Calculated properties

At the MACE-MPA-0 (machine-learned potential) level, CaH6IrK (F-43m) (remark: without LO-TO splitting) shows a top zone-centre optical mode of 1994 cm^-1.

According to r²SCAN, LiO (C2/m) (remark: without LO-TO splitting) has a top zone-centre optical mode of 879 cm^-1. In experiments on LiO (P63/mmc), the highest zone-centre phonon is 790 cm⁻¹ (powder, Raman).